{"compound": "V2Zn2BaO8", "space_group": "R-3, no. 148", "method": "r²SCAN", "bulk modulus [GPa]": 77}
{"compound": "VAlMg30O32", "space_group": "P4/mmm, no. 123", "method": "r2SCAN+U", "bulk modulus [GPa]": 165}
{"compound": "CuRu4V3", "space_group": "R-3m, no. 166", "method": "r²SCAN", "bulk modulus [GPa]": 266}
{"compound": "L10 FePt", "space_group": "P4/mmm", "method": "r²SCAN", "bulk modulus [GPa]": 218, "measured": "FePt (L1_0 tetragonal, P4/mmm): bulk modulus = 231 GPa (300 K, high-pressure synchrotron powder XRD)"}
{"compound": "Cu2WTi3", "space_group": "P4/mmm, no. 123", "method": "r²SCAN", "bulk modulus [GPa]": 149}
{"compound": "InAlPSb", "space_group": "P3m1", "method": "GGA-PBEsol", "bulk modulus [GPa]": 59}
{"compound": "AlPd4Sc2La", "space_group": "R-3m, no. 166", "method": "r²SCAN", "bulk modulus [GPa]": 84}
{"compound": "Ca3Cd2As4", "space_group": "C2/m", "method": "r²SCAN", "bulk modulus [GPa]": 50}
{"compound": "Zn2Au4Ba3", "space_group": "C2/m, no. 12", "method": "r²SCAN", "bulk modulus [GPa]": 45}
{"compound": "Fe2Ge3O8", "space_group": "C2/m, no. 12", "method": "r2SCAN+U", "bulk modulus [GPa]": 165}
{"compound": "RuMnV4", "space_group": "Cmmm, no. 65", "method": "r²SCAN", "bulk modulus [GPa]": 156}
{"compound": "Ir3Ru2La2B4", "space_group": "Fmmm, no. 69", "method": "r²SCAN", "bulk modulus [GPa]": 205}
{"compound": "Ga4BeCo5", "space_group": "P4/mmm, no. 123", "method": "r²SCAN", "bulk modulus [GPa]": 173}
{"compound": "PdFeP", "space_group": "P4/nmm, no. 129", "method": "SevenNet-l3i5 (machine-learned potential)", "bulk modulus [GPa]": 223}
{"compound": "Ag2PdLa3", "space_group": "Cmmm, no. 65", "method": "r²SCAN", "bulk modulus [GPa]": 60}
{"compound": "Os4Er3Ge13", "space_group": "Pm-3n, no. 223", "method": "r²SCAN", "bulk modulus [GPa]": 130}
{"compound": "FeTlCs2F6", "space_group": "Fm-3m, no. 225", "method": "r2SCAN+U", "bulk modulus [GPa]": 40}
{"compound": "Pd4Zr3P3", "space_group": "Pnma, no. 62", "method": "r²SCAN", "bulk modulus [GPa]": 178}
{"compound": "Mo5V3", "space_group": "P4/mmm, no. 123", "method": "r²SCAN", "bulk modulus [GPa]": 247}
{"compound": "C7H6AgNO2", "space_group": "Pna2_1, no. 33", "method": "r2SCAN+rVV10", "bulk modulus [GPa]": 17}
{"compound": "TcSr2LiN4", "space_group": "P2_1/m, no. 11", "method": "r²SCAN", "bulk modulus [GPa]": 82}
{"compound": "MnHg2Cs3Cl9", "space_group": "R-3m, no. 166", "method": "r2SCAN+rVV10", "bulk modulus [GPa]": 22}
{"compound": "SnHgK2Te4", "space_group": "I-42m, no. 121", "method": "r2SCAN+rVV10", "bulk modulus [GPa]": 21}
{"compound": "NiCoGe2Si2", "space_group": "R3m, no. 160", "method": "PET-OMat-S (machine-learned potential)", "bulk modulus [GPa]": 134}
{"compound": "Cr2O5P", "space_group": "C2/c, no. 15", "method": "r2SCAN+U", "bulk modulus [GPa]": 162}
{"compound": "GaZn4Ba2", "space_group": "P2_1/m, no. 11", "method": "r²SCAN", "bulk modulus [GPa]": 34}
{"compound": "RhIrZn4Si2", "space_group": "P-6m2", "method": "r²SCAN", "bulk modulus [GPa]": 159}
{"compound": "NbInNi2O6", "space_group": "R3, no. 146", "method": "r2SCAN+U", "bulk modulus [GPa]": 182}
{"compound": "Al4CuIrBa2", "space_group": "Amm2, no. 38", "method": "r²SCAN", "bulk modulus [GPa]": 55}
{"compound": "Tl4V2O7", "space_group": "P-3m1", "method": "r²SCAN", "bulk modulus [GPa]": 37}
{"compound": "Cs2MgGeTe4", "space_group": "C2", "method": "r2SCAN+rVV10", "bulk modulus [GPa]": 13}
{"compound": "Hf3AlN2", "space_group": "P6_3/mmc, no. 194", "method": "r²SCAN", "bulk modulus [GPa]": 193}